First-principles data

ordered In0.25Ga0.75N in P-43m | PBE0 | calculated Eg: 2.56 eV [experimental value: In0.25Ga0.75N (alloy, wurtzite, P63mc): band gap = 2.71 eV (film, spectroscopic ellipsometry)]
rock-salt SrTe | DFT-PBEsol | unit-cell edge length a: 6.606 Å | ρ: 4.958 g/cm3 | average distance from each atom to its closest neighbor: 3.303 Å | avg. distance from Sr to its 6 NNs: 3.303 Å [experimental value: a = 6.66 Å (NaCl type, 298 K), density = 4.83 g/cm³ (rock-salt)]
PbPoB2O6 in R-3 | r²SCAN+rVV10 | ρ: 6.70 g/cm3 | energy relative to competing phases: 45 meV atom⁻¹ | E_coh per atom: 5.45 eV atom⁻¹
SrTiF5 (strontium titanium fluoride) in C2/c, gap: HSE06, wavelength: 589, thickness: 500 | r²SCAN with independent particles and HSE06's gap | ion-clamped dielectric constant within the independent-particle approximation (IPA): 2.04
intermetallic ScAuAl in P-62c, (11-22) slab, differently terminated | DFT (r2SCAN) | surface energy per unit area: 1.49 J/m²
SiC in P3m1, +0.75% biaxial strain in the (0001) plane | PET-OMat-S (machine-learned potential) | E(ε) − E(0): 1.802 meV atom⁻¹ | average in-plane stress (σxx + σyy)/2 (tensile > 0): 3.520 GPa
Hg2Li5As3Se12 in I-4 | DFT-PBEsol | ρ: 5.04 g/cm3
MoSSe in Pm, two-dimensional crystal, 2L | PET-OMat-S+D3(BJ) (machine-learned potential) | cleavage energy Ecl: 0.56 J/m²